## CuAu-I GaAlAs2
PBEsol results
wavenumber of the lowest-lying optical phonon at the Brillouin zone centre (negative if imaginary): 83.36 cm^-1
directionally averaged linear coefficient of thermal expansion (CTE) at 300 K: 4.889 ×10⁻⁶ K⁻¹
thermodynamic Grüneisen parameter γth at 300 K: 0.628
constant-pressure heat capacity at 300 K: 90.92 J/(mol K)
entropy (298.15 K): 121.92 J/(mol K)

## NaVMoO6 (P3, #143)
PBEsol, harmonic, at constant volume results
constant-volume heat capacity at 298 K (PBEsol, harmonic approximation): 165.6 J/(mol K)

## Ru2IrNi (P-6m2)
PBEsol results
entropy (298.15 K): 122.24 J/(mol K)

## La2IClO6 (P1), element: I
a learned potential, harmonic, on a structure that the potential relaxed and DFT didn't results
MLIP ratio of the top to the bottom of the first phonon gap (1 if gapless): 1.14
ZPE (MLIP): 63.1 meV per atom
vibrational entropy at 298 K from a machine-learning potential: 230 J/(mol K)
average vibrational frequency of I from a machine-learning potential: 289 cm^-1

## ScInAlN3 (P3m1, #156)
PBEsol results
constant-pressure heat capacity at 300 K: 117.30 J/(mol K)
entropy (298.15 K): 104.04 J/(mol K)
polarization-averaged long-wavelength refractive index: 2.866
Δn (ne − no): -0.005

## Mg2B3H13 (Cc, #9)
a learned potential, harmonic, at constant volume, on a structure that the potential relaxed and DFT didn't results
MLIP harmonic CV(298 K): 180 J/(mol K)

## NbMo2 (I4/mmm)
PBEsol results
wavenumber of the lowest-lying optical phonon at the Brillouin zone centre (negative if imaginary): 194.9 cm^-1
directionally averaged linear coefficient of thermal expansion (CTE) at 300 K: 4.971 ×10⁻⁶ K⁻¹
basal-plane linear expansion coefficient α⊥ at 300 K: 4.837 ×10⁻⁶ K⁻¹
linear thermal expansion coefficient parallel to the c axis at 300 K: 5.240 ×10⁻⁶ K⁻¹
thermodynamic Grüneisen parameter γth at 300 K: 1.525
constant-pressure heat capacity at 300 K: 70.71 J/(mol K)

## Ca2As (I4/mmm, #139)
PET-OMAD-S (machine-learned potential) results
entropy (298.15 K): 110.82 J/(mol K)

## AlB2-type tantalum diboride (TaB2) (P6/mmm, #191)
PBEsol results
wavenumber of the lowest-lying optical phonon at the Brillouin zone centre (negative if imaginary): 413.0 cm^-1
directionally averaged linear coefficient of thermal expansion (CTE) at 300 K: 6.169 ×10⁻⁶ K⁻¹
basal-plane linear expansion coefficient α⊥ at 300 K: 3.264 ×10⁻⁶ K⁻¹
linear thermal expansion coefficient parallel to the c axis at 300 K: 11.98 ×10⁻⁶ K⁻¹
thermodynamic Grüneisen parameter γth at 300 K: 1.933
constant-pressure heat capacity at 300 K: 50.49 J/(mol K)
measured: linear thermal expansion coefficient = 8.2 10⁻⁶/K (300 to 1300 K), linear thermal expansion coefficient = 5.85 10⁻⁶/K (polycrystal, in the basal plane, 298 to 1023 K, high-temperature X-ray diffraction), linear thermal expansion coefficient = 7.14 10⁻⁶/K (polycrystal, along c, 298 to 1023 K, high-temperature X-ray diffraction), heat capacity = 11.5 cal/(mol K)

## silver gallium ditelluride (AgGaTe2) (I-42d, #122)
PBEsol results
wavenumber of the lowest-lying optical phonon at the Brillouin zone centre (negative if imaginary): 31.28 cm^-1
directionally averaged linear coefficient of thermal expansion (CTE) at 300 K: 6.622 ×10⁻⁶ K⁻¹
thermodynamic Grüneisen parameter γth at 300 K: 0.726
constant-pressure heat capacity at 300 K: 97.00 J/(mol K)
entropy (298.15 K): 177.40 J/(mol K)
measured: linear thermal expansion coefficient = 4.2 10⁻⁶/K, standard entropy = 186.8 J/(mol K) (298 K, EMF)

## Ni2BeSi (Fm-3m), element: Ni
r2SCAN, harmonic results
upper edge divided by lower edge of the lowest-frequency gap in the r2SCAN phonon spectrum (set to 1 without a gap): 1.42
r2SCAN ZPE: 51.1 meV per atom
vibrational entropy S_vib at 298 K (r2SCAN): 91.6 J/(mol K)
Ni phonon band center from r2SCAN: 180 cm^-1
nickel mean force constant ⟨F⟩ calculated with r2SCAN: 130 N/m
RMS displacement of Ni along one axis at 0 K (r2SCAN): 0.043 Å

## ScZr2Ga (P4/mmm)
PET-OMAD, quasi-harmonic to first order, at constant pressure (on a structure that the potential relaxed and DFT didn't) results
molar heat capacity Cp at 300 K using a machine-learning force field: 99.2 J/(mol K)

## Ag3CoCl8 (R-3)
PET-OMat, quasi-harmonic to first order, at constant pressure (on a structure that the potential relaxed and DFT didn't) results
molar heat capacity Cp at 300 K using a machine-learning force field: 283 J/(mol K)

## ScGa2 (Imma, #74)
a learned potential, quasi-harmonic to first order, at constant pressure, on a structure that the potential relaxed and DFT didn't results
molar heat capacity Cp at 300 K using a machine-learning force field: 72.6 J/(mol K)

## BaPtHI (R3m, #160), element: Ba
r2SCAN, harmonic results
upper edge divided by lower edge of the lowest-frequency gap in the r2SCAN phonon spectrum (set to 1 without a gap): 1.2
r2SCAN ZPE: 63.7 meV per atom
vibrational entropy S_vib at 298 K (r2SCAN): 171.6 J/(mol K)
Ba phonon band center from r2SCAN: 74 cm^-1
barium mean force constant ⟨F⟩ calculated with r2SCAN: 55 N/m
RMS displacement of Ba along one axis at 0 K (r2SCAN): 0.0485 Å

## perovskite Sc3AlN
r2SCAN, quasi-harmonic to first order, at constant pressure, with the electrons' part, if any results
heat capacity at constant pressure at 300 K (r2SCAN): 109.0 J/(mol K)

## Cd2SeS (Cm)
PET-OMAD-S (machine-learned potential) results
directionally averaged linear coefficient of thermal expansion (CTE) at 300 K: 3.795 ×10⁻⁶ K⁻¹
thermodynamic Grüneisen parameter γth at 300 K: 0.423
constant-pressure heat capacity at 300 K: 94.72 J/(mol K)
entropy (298.15 K): 160.36 J/(mol K)

## MgRh3SiB (P-62m, #189)
PBEsol, quasi-harmonic to first order, at constant pressure, with the electrons' part, if any results
constant-pressure heat capacity at 300 K calculated with PBEsol: 133.8 J/(mol K)

## Y4SbP3 (Pm-3m, #221)
PBEsol results
directionally averaged linear coefficient of thermal expansion (CTE) at 300 K: 10.07 ×10⁻⁶ K⁻¹
thermodynamic Grüneisen parameter γth at 300 K: 1.530
constant-pressure heat capacity at 300 K: 188.48 J/(mol K)
entropy (298.15 K): 248.24 J/(mol K)

## rock-salt KBr (Fm-3m)
PBE results
directionally averaged linear coefficient of thermal expansion (CTE) at 300 K: 43.56 ×10⁻⁶ K⁻¹
thermodynamic Grüneisen parameter γth at 300 K: 1.630
constant-pressure heat capacity at 300 K: 52.30 J/(mol K)
entropy (298.15 K): 99.36 J/(mol K)
measured: linear thermal expansion coefficient = 41 10⁻⁶/K (cubic, single crystal), Grüneisen parameter = 1.45, heat capacity = 53.6 J/(mol K) (298 K), standard entropy = 95.9 J/(mol K) (298.15 K, evaluated compilation)

## Zr2TiMoGa2 (Immm, #71)
a learned potential, harmonic, on a structure that the potential relaxed and DFT didn't results
MLIP ratio of the top to the bottom of the first phonon gap (1 if gapless): 1
ZPE (MLIP): 33.4 meV per atom
vibrational entropy at 298 K from a machine-learning potential: 186.0 J/(mol K)

## TbFeN2 (P4/mmm)
PBEsol, harmonic, at constant volume results
constant-volume heat capacity at 298 K (PBEsol, harmonic approximation): 78.0 J/(mol K)

## Y3PbC (Pm-3m, #221)
PBEsol results
wavenumber of the lowest-lying optical phonon at the Brillouin zone centre (negative if imaginary): 89.81 cm^-1
directionally averaged linear coefficient of thermal expansion (CTE) at 300 K: 8.764 ×10⁻⁶ K⁻¹
thermodynamic Grüneisen parameter γth at 300 K: 1.333
constant-pressure heat capacity at 300 K: 116.60 J/(mol K)
entropy (298.15 K): 173.55 J/(mol K)

## anhydrous lithium hydroxide (LiOH) (I4_1/acd, #142)
PBEsol, harmonic results
edge ratio ν_high/ν_low of the lowest-frequency vibrational band gap calculated with PBEsol (1 if no gap opens): 3.62
zero-point vibrational energy calculated with PBEsol: 146.3 meV per atom
PBEsol vibrational entropy S_vib at 298 K: 37.8 J/(mol K)
measured: LiOH (tetragonal, P4/nmm): standard entropy = 42.8 J/(mol K) (298 K)